Calculated properties

| Compound | Space group | System | Theory | Remark | Result | lab value |
|---|---|---|---|---|---|---|
| S4TaTl3 | I-43m | - | rVV10 | - | volume 29 Å³/atom | volume 28.20 Å³/atom (diffraction) |
| ZnxCu1−xO (x = 0.75) | P6_3mc | random solid solution | r2SCAN meta-GGA | - | mixing energy 34.3 meV/atom; interaction parameter 0.366 eV per shared site; net spin moment 0.12 μB/atom; density 5.74 g/cm³; volume above Vegard's law 0.4 % | - |
| Ag3F8P | C222 | holes | r²SCAN with spin–orbit coupling | The holes are so heavy that they may hop rather than move in bands, which the calculation assumes | Seebeck coefficient at 300 K (doping 1e+18 per cm³) 777 μV/K; Seebeck coefficient at 300 K (doping 1e+19 per cm³) 579 μV/K; Seebeck coefficient at 300 K (doping 1e+20 per cm³) 381 μV/K; Seebeck coefficient at 300 K (doping 1e+21 per cm³) 186 μV/K | - |
| alpha-Al2O3 | R-3c | C on Al's site next to Ga on Al's site | HSE06 hybrid DFT | C_Al–Ga_Al(-4) has rearranged away from the named sites; the host may rearrange around C_Al–Ga_Al(-4); C_Al–Ga_Al(-4) may not be converged | net spin moment (charge -4) 1 μB | - |